Computed values

| Formula | Space group | System | Functional | Remark | Result | experimental value |
|---|---|---|---|---|---|---|
| HfLaO₆Ta | P4₂nm, no. 102 | - | r2SCAN | - | softest optical mode frequency at q = 0 (negative if unstable) -41.77 1/cm; ⟨ε∞⟩ 4.508; polarization-averaged long-wavelength refractive index 2.123; linear birefringence (e-ray index minus o-ray index) 0.054 | - |
| InAl2P2Sb | Cm | - | r2SCAN+SOC | - | volume per atom 24.8 A^3/atom | - |
| Sr4SbTe2Br | I4/mmm | - | r2SCAN+rVV10 shifted to the HSE06 gap | - | calculated offset of the absorption onset above the band gap 0.06 eV; photon energy at which the direct absorption coefficient reaches 10 μm⁻¹ 2.60 eV; direct optical absorption coefficient α at λ = 589 nm 3.8 per μm; theoretical maximum power conversion efficiency of a 0.5 μm thick solar cell from direct absorption 25.9 % | - |
| CaGeTe₂ | R3̄m, no. 166 | - | r2SCAN+rVV10, at 300 K with vibrations | - | mean atomic volume at room temperature (r²SCAN, lattice vibrations included) 30.12 A^3/atom | - |
| K2CoBr2F2 | C2/m | - | r2SCAN+U | - | E_form -2.11 eV per atom | - |
| lead telluride | Cmcm, no. 63 | - | rev-vdW-DF2 | - | volume per atom 34.0 A^3/atom | PbTe (Fm-3m): volume 33.73 Å³/atom (diffraction) |
| a-La–O (40 at.% La and 60 at.% O) | - | substitutional Rh on the La site, average over sites | r2SCAN | the same calculation in HSE06 failed its lab check; a learned potential made the glass | (+/0) CTL above the VBM 1.02 eV; (0/-) CTL above the VBM 1.67 eV; (-/2-) CTL above the VBM 2.26 eV | - |
| BaCa₂Pt₂ | I4/mmm, no. 139 | - | r2SCAN | - | wavelength of the reflectance dip 510 nm; R at the reflectance dip 30 % | - |
| HfMgZn | P4/nmm, no. 129 | - | r2SCAN | metallic, and in good metals electrons carry most of the heat | κe (Wiedemann–Franz, 300 K) 24 W/mK; bulk/shear modulus ratio 1.57; longitudinal sound velocity 4.15 km/s; sound velocity vT (shear mode) 2.44 km/s; Debye velocity 2.70 km/s; Debye temperature θD 301 K; minimum phonon thermal conductivity 0.70 W/mK | - |
| K₃O₈P₂V | P3̄m1, no. 164 | - | r2SCAN+U | - | mh (∥ ab) 3.2 m_0 | - |
| BBaLaS₄ | P2₁/m, no. 11 | T = 300 K | r2SCAN | - | third-order force as a percentage of the second-order force for classical thermal displacements 17; percentage contribution of four-phonon processes to the scattering of heat-carrying phonons 17; Wigner coherence term as a percentage of total κL 18 | - |
| Nb₄O₅ | P4₂/nmc, no. 137 | neutral O monovacancy, 2a site (0.75, 0.25, 0.75), O-rich conditions | r2SCAN | - | unrelaxed defect formation energy 4.61 eV; total magnetic moment change ΔM 0.0 Bohr magnetons | - |